Calculated properties

In experiments on SnS (Pnma), the thermal conductivity is 1.23 W/(m K) (polycrystal, 295 K, less the electrons' part, laser flash) and the thermal conductivity is 2.42 W/(m K) (single crystal, 300 K, light flash and DSC). When SnS [P-1] (at 300 K) is calculated with r2SCAN+rVV10, the a-axis lattice thermal conductivity is 1.7 W/(m K), the lattice thermal conductivity along the b axis is 1.2 W/(m K) and the lattice thermal conductivity along the c axis is 0.86 W/(m K). When BiNiO3 (bismuth nickelate) [P-1, No. 2] (temperature: 300 K) is calculated with r2SCAN+U, the a-axis lattice thermal conductivity is 3.5 W/(m K), the lattice thermal conductivity along the b axis is 3.0 W/(m K) and the lattice thermal conductivity along the c axis is 3.0 W/(m K). When AgAlSe2 (silver aluminum selenide) [P4_2/m, No. 84] (temperature: 300 K) is calculated with r2SCAN+rVV10, the a-axis lattice thermal conductivity is 1.0 W/(m K), the lattice thermal conductivity along the b axis is 1.0 W/(m K) and the lattice thermal conductivity along the c axis is 3.8 W/(m K). We ran r2SCAN meta-GGA on YAgTe2O8 [I-4] (at 300 K) and found that its lattice heat conductivity is 2.2 W/(m K), its isotopically pure lattice thermal conductivity is 2.2 W/(m K), its lattice thermal conductivity at a grain size of 100 nm is 1.8 W/(m K), its lattice heat diffusivity is 0.88 mm²/s, its constant-volume heat capacity is 2.46 MJ/(m³ K) and its heat-capacity-weighted anharmonic phonon linewidth as a percentage of frequency is 2.9. When hexagonal Ga2S3 [P61] (at 600 K) is calculated with r2SCAN meta-GGA, the a-axis lattice thermal conductivity is 2.9 W/(m K), the lattice thermal conductivity along the b axis is 2.9 W/(m K) and the lattice thermal conductivity along the c axis is 3.1 W/(m K). We ran r2SCAN+U on NiIn2SnO6 [R3, No. 146] (temperature: 600 K) and found that its lattice heat conductivity is 5.2 W/(m K), its isotopically pure lattice thermal conductivity is 5.2 W/(m K), its lattice thermal conductivity at a grain size of 100 nm is 3.5 W/(m K), its lattice heat diffusivity is 1.6 mm²/s, its constant-volume heat capacity is 3.26 MJ/(m³ K) and its heat-capacity-weighted anharmonic phonon linewidth as a percentage of frequency is 3.7. We ran r2SCAN meta-GGA on Gd7YO12 [I2_12_12_1, No. 24] (temperature: 600 K) and found that its lattice heat conductivity is 4.6 W/(m K), its isotopically pure lattice thermal conductivity is 4.6 W/(m K), its lattice thermal conductivity at a grain size of 100 nm is 2.9 W/(m K), its lattice heat diffusivity is 1.8 mm²/s, its constant-volume heat capacity is 2.52 MJ/(m³ K) and its heat-capacity-weighted anharmonic phonon linewidth as a percentage of frequency is 3.5. When Cu2Mn3O8 [C2/m, No. 12] (temperature: 300 K) is calculated with r2SCAN+U, the lattice heat conductivity is 14 W/(m K), the isotopically pure lattice thermal conductivity is 15 W/(m K), the lattice thermal conductivity at a grain size of 100 nm is 8.1 W/(m K), the lattice heat diffusivity is 4.9 mm²/s, the constant-volume heat capacity is 2.98 MJ/(m³ K) and the heat-capacity-weighted anharmonic phonon linewidth as a percentage of frequency is 1.1. As measured, GeSe (Pnma) has a thermal conductivity of 2.2 W/(m K) (polycrystal, 300 K) and a thermal conductivity of 1.8 W/(m K) (polycrystal, 300 K). We ran r2SCAN+rVV10 on GeSe (germanium selenide) [R-3m, No. 166] (temperature: 300 K) and found that its a-axis lattice thermal conductivity is 8.2 W/(m K), its lattice thermal conductivity along the b axis is 8.2 W/(m K) and its lattice thermal conductivity along the c axis is 1.2 W/(m K). We ran r2SCAN meta-GGA on Ca3AlN3 [P2_1/c, No. 14] (temperature: 300 K) and found that its a-axis lattice thermal conductivity is 3.4 W/(m K), its lattice thermal conductivity along the b axis is 3.1 W/(m K) and its lattice thermal conductivity along the c axis is 3.4 W/(m K). We ran r2SCAN+rVV10 on In2Te2Se [Cc, No. 9] (temperature: 300 K) and found that its lattice heat conductivity is 1.8 W/(m K), its isotopically pure lattice thermal conductivity is 1.8 W/(m K), its lattice thermal conductivity at a grain size of 100 nm is 1.2 W/(m K), its lattice heat diffusivity is 1.5 mm²/s, its constant-volume heat capacity is 1.18 MJ/(m³ K) and its heat-capacity-weighted anharmonic phonon linewidth as a percentage of frequency is 1.9. When wurtz-stannite Li2CdGeO4 (temperature: 300 K) is calculated with r2SCAN meta-GGA, the a-axis lattice thermal conductivity is 10 W/(m K), the lattice thermal conductivity along the b axis is 4.3 W/(m K) and the lattice thermal conductivity along the c axis is 6.5 W/(m K). We ran r2SCAN meta-GGA on CeS2 (cerium disulfide) [Pnma, No. 62] (temperature: 300 K) and found that its lattice heat conductivity is 2.7 W/(m K), its isotopically pure lattice thermal conductivity is 2.8 W/(m K), its lattice thermal conductivity at a grain size of 100 nm is 2.0 W/(m K), its lattice heat diffusivity is 1.6 mm²/s, its constant-volume heat capacity is 1.70 MJ/(m³ K) and its heat-capacity-weighted anharmonic phonon linewidth as a percentage of frequency is 1.8. When AuInS2 [P6_3/mmc, No. 194] (temperature: 600 K) is calculated with r2SCAN meta-GGA, the a-axis lattice thermal conductivity is 2.6 W/(m K), the lattice thermal conductivity along the b axis is 2.6 W/(m K) and the lattice thermal conductivity along the c axis is 5.9 W/(m K). We ran r2SCAN meta-GGA on Al2(CN2)3 [R-3c] (at 600 K) and found that its lattice heat conductivity is 6.7 W/(m K), its isotopically pure lattice thermal conductivity is 6.7 W/(m K), its lattice thermal conductivity at a grain size of 100 nm is 5.8 W/(m K), its lattice heat diffusivity is 2.1 mm²/s, its constant-volume heat capacity is 3.11 MJ/(m³ K) and its heat-capacity-weighted anharmonic phonon linewidth as a percentage of frequency is 2.9. When MgCd2Se3 [Imm2, No. 44] (temperature: 300 K) is calculated with r2SCAN+rVV10, the a-axis lattice thermal conductivity is 5.6 W/(m K), the lattice thermal conductivity along the b axis is 4.2 W/(m K) and the lattice thermal conductivity along the c axis is 5.0 W/(m K). When Ag2MnAlSe4 [I-4] (at 300 K) is calculated with r2SCAN+rVV10 (remark: metallic, and in good metals electrons carry most of the heat; the lattice part leaves out scattering by electrons, so may be too high), the lattice heat conductivity is 0.97 W/(m K), the isotopically pure lattice thermal conductivity is 0.97 W/(m K), the lattice thermal conductivity at a grain size of 100 nm is 0.72 W/(m K), the lattice heat diffusivity is 0.61 mm²/s, the constant-volume heat capacity is 1.59 MJ/(m³ K) and the heat-capacity-weighted anharmonic phonon linewidth as a percentage of frequency is 4.4. We ran r2SCAN meta-GGA on NdOF [Pnma] (at 300 K) and found that its lattice heat conductivity is 2.3 W/(m K), its isotopically pure lattice thermal conductivity is 2.3 W/(m K), its lattice thermal conductivity at a grain size of 100 nm is 2.0 W/(m K), its lattice heat diffusivity is 0.90 mm²/s, its constant-volume heat capacity is 2.54 MJ/(m³ K) and its heat-capacity-weighted anharmonic phonon linewidth as a percentage of frequency is 3.9. When Rb6OTe2 [P-3m1, No. 164] (temperature: 300 K) is calculated with r2SCAN+rVV10, the lattice heat conductivity is 0.64 W/(m K), the isotopically pure lattice thermal conductivity is 0.64 W/(m K), the lattice thermal conductivity at a grain size of 100 nm is 0.55 W/(m K), the lattice heat diffusivity is 0.57 mm²/s, the constant-volume heat capacity is 1.12 MJ/(m³ K) and the heat-capacity-weighted anharmonic phonon linewidth as a percentage of frequency is 4.4. In experiments on Sc2O3 (Ia-3), the thermal conductivity is 17 W/(m K) (polycrystal, 300 K). In experiments on Sc2O3 (bixbyite, Ia-3), the thermal conductivity is 17 W/(m K) (298 K). We ran r2SCAN meta-GGA on monoclinic scandium oxide (temperature: 300 K) and found that its a-axis lattice thermal conductivity is 5.3 W/(m K), its lattice thermal conductivity along the b axis is 7.9 W/(m K) and its lattice thermal conductivity along the c axis is 5.2 W/(m K). We ran r2SCAN meta-GGA on BaAl2Ti2O8 [P-3, No. 147] (temperature: 300 K) and found that its lattice heat conductivity is 3.7 W/(m K), its isotopically pure lattice thermal conductivity is 3.7 W/(m K), its lattice thermal conductivity at a grain size of 100 nm is 3.0 W/(m K), its lattice heat diffusivity is 2.1 mm²/s, its constant-volume heat capacity is 1.80 MJ/(m³ K) and its heat-capacity-weighted anharmonic phonon linewidth as a percentage of frequency is 2.1. When Sr2BiInO6 [P2_1/c, No. 14] (temperature: 300 K) is calculated with r2SCAN meta-GGA, the lattice heat conductivity is 3.5 W/(m K), the isotopically pure lattice thermal conductivity is 3.5 W/(m K), the lattice thermal conductivity at a grain size of 100 nm is 2.5 W/(m K), the lattice heat diffusivity is 1.4 mm²/s, the constant-volume heat capacity is 2.44 MJ/(m³ K) and the heat-capacity-weighted anharmonic phonon linewidth as a percentage of frequency is 3.3. Experiment gives MnF2 (P42/mnm) a thermal conductivity of 7.7 W/(m K) (single crystal, along a, 300 K). When rutile manganese(II) fluoride [P4_2/mnm, No. 136] (temperature: 300 K) is calculated with r2SCAN+U, the lattice heat conductivity is 7.2 W/(m K), the isotopically pure lattice thermal conductivity is 7.2 W/(m K), the lattice thermal conductivity at a grain size of 100 nm is 5.9 W/(m K), the lattice heat diffusivity is 2.6 mm²/s, the constant-volume heat capacity is 2.76 MJ/(m³ K) and the heat-capacity-weighted anharmonic phonon linewidth as a percentage of frequency is 3.3. When YMnTeO6 [C2/c] (at 600 K) is calculated with r2SCAN+U, the a-axis lattice thermal conductivity is 4.2 W/(m K), the lattice thermal conductivity along the b axis is 4.5 W/(m K) and the lattice thermal conductivity along the c axis is 3.5 W/(m K).